compound	symmetry	system	functional	remark	result	experiment
CaGa2SiN4	I-42m	-	r²SCAN-L	-	calculated energy gap 1.9 eV	-
(110) tetragonal CoSn4 surface	I41/acd	8.7 Å slab	GGA-PBEsol	-	E_vac − EF 4.3 eV	-
monoclinic Ba2LaCo2TaO8	P2/m	-	r²SCAN+U	-	Vzz at the Ta nucleus -28.7 ×10²¹ V/m²; quadrupole asymmetry parameter for tantalum 0.05; Ta quadrupolar coupling constant CQ (absolute value) 2197 MHz; frequency of the uppermost Ta NQR line 471 MHz	-
cubic Rb2NaGaF6	Fm-3m	T = 300 K	r²SCAN	-	frequency at which the normalised accumulated lattice thermal conductivity reaches 50% 50 cm⁻¹; frequency at which the normalised accumulated lattice thermal conductivity reaches 90% 101 cm⁻¹	-
orthorhombic Sc3Ni3Zn8	Immm	-	r²SCAN	-	average QTAIM atomic volume of Sc 11.8 Å3; average QTAIM atomic volume of Ni 14.4 Å3; average QTAIM atomic volume of Zn 16.6 Å3	-
amorphous Ta0.8Mg0.2O1.34N0.57 on GaN	-	-	r²SCAN with hybrid band edges	a learned potential made the glass	hole injection barrier 0.063 eV	-
trigonal Mn4FeGe3	P-31m	-	r²SCAN	-	orbital-resolved DOS at EF for Mn 3d (eV⁻¹ per Mn atom) 0.39; orbital-resolved DOS at EF for Fe 3d (eV⁻¹ per Fe atom) 0.63; orbital-resolved DOS at EF for Ge 4s (eV⁻¹ per Ge atom) 0.036; orbital-resolved DOS at EF for Ge 4p (eV⁻¹ per Ge atom) 0.16	-
rhombohedral Sc4PdPt2Zn	R-3m	-	r²SCAN	-	modulus of rigidity 36.3 GPa; Young's modulus (Y) 99.4 GPa; lateral contraction ratio ν 0.37; density ρ 8.63 g cm⁻³; inverse volume compressibility 126 GPa; universal anisotropy 1.2	-
Ca11Al14O32	C2	-	r²SCAN	-	elastic stiffness C44 49.2 GPa; elastic stiffness C55 54.7 GPa; elastic stiffness C66 49.6 GPa; elastic stiffness C15 2.7 GPa; elastic stiffness C25 -0.7 GPa; elastic stiffness C35 0.3 GPa	-
hexagonal LiBaSb	P63/mmc	T = 600 K	r²SCAN+rVV10	-	frequency at which the normalised accumulated lattice thermal conductivity reaches 50% 52 cm⁻¹; frequency at which the normalised accumulated lattice thermal conductivity reaches 90% 85 cm⁻¹	-
trigonal InGaAlSb3	P3m1	-	GGA-PBEsol	-	volume per atom 31 Å³/atom	-
orthorhombic Al4SnO7	Pmn21	Fe interstitial (Fe_{i})	r²SCAN, against HSE06's band edges	-	EC − ED 1.18 eV; depth ΔE of the deepest defect level from the closer of Ec and Ev 2.29 eV	-
monoclinic Li2BeSiO4	Pc	valence-band holes	r²SCAN with spin–orbit coupling	-	peak thermoelectric power factor per relaxation time at 300 K 12 ×10¹⁰ W/(m K² s); peak thermoelectric power factor per relaxation time at 600 K 23 ×10¹⁰ W/(m K² s); peak thermoelectric power factor per relaxation time at 900 K 24 ×10¹⁰ W/(m K² s)	-
C20H30Cl2MnN8O4	P-1	-	r²SCAN with spin–orbit coupling	-	magnetocrystalline anisotropy constant 0.0080 MJ/m³; MCA energy 0.031 meV per magnetic atom	-
cubic HfNiRhZn	F-43m	-	r²SCAN	-	average QTAIM atomic volume of Hf 12.5 Å3; average QTAIM atomic volume of Ni 14.2 Å3; average QTAIM atomic volume of Rh 18.9 Å3; average QTAIM atomic volume of Zn 12.4 Å3	-
rhombohedral Ba6AuIn	R-3	-	r²SCAN	-	net magnetic moment μ 0.0 μB/atom	-
triclinic VO(SeO3)·H2O	P-1	-	r²SCAN+U+rVV10	Some of its fitted couplings may be false, so none of these values can be relied on	mean V spin moment together with the spin it induces in its surroundings 1 μB	-
cubic Mg6CrS8	Fm-3m	-	r²SCAN	-	mean on-site force constant Φii of Mg 72 N/m; mean on-site force constant Φii of Cr 78 N/m; mean on-site force constant Φii of S 106 N/m	-
tetragonal AgCuIn2S4	I-42m	-	r²SCAN	-	vibrational free energy at 50 K 32 meV per atom; vibrational free energy at 100 K 27 meV per atom; vibrational free energy at 200 K 6 meV per atom; vibrational free energy at 298 K -26 meV per atom; vibrational free energy at 600 K -165 meV per atom; vibrational free energy at 1000 K -409 meV per atom	-
rhombohedral Li2ZrTeO6	R3	-	HSE	-	volume per atom 11 Å³/atom	volume 10.69 Å³/atom (diffraction)
trigonal CsRbNaSb	P-3m1	-	r²SCAN+rVV10 shifted to the HSE06 gap	-	calculated offset of the absorption onset above the band gap 0.26 eV; photon energy hν at the 10 per micron onset of direct absorption 1.90 eV; direct absorption coefficient at 589 nm 23 per μm; limiting efficiency of a 0.5-micrometre-thick solar cell based on the direct absorption spectrum 23.9 %	-
rhombohedral Sc3TiNi8	R3m	-	r²SCAN	-	unscreened Drude plasma frequency ħω_p 2.78 eV; minimum Drude plasma frequency over polarization directions 2.46 eV; lowest plasmon energy ħω_pl 9.72 eV; localized surface plasmon resonance quality factor −ε1/ε2 at 633 nm 0.80; opaque-surface solar absorptance α_sol 33 %; light transmittance τv of a 10 nm layer 23 %	-
trigonal K2PdC2	P-3m1	T = 300 K	r²SCAN	-	lattice thermal conductivity along the a axis 2.1 W m-1 K-1; lattice thermal conductivity κl in the b direction 2.1 W m-1 K-1	-
hexagonal Zr3Ti2Sn3	P63/mcm	-	r²SCAN	metallic, and in good metals electrons carry most of the heat	K/G 1.91; vl 5.24 km s⁻¹; S-wave velocity VS 2.91 km s⁻¹; mean sound velocity vm 3.24 km s⁻¹; Debye temperature (ΘD) 350 K; minimal lattice thermal conductivity (k_min) 0.81 W m-1 K-1	-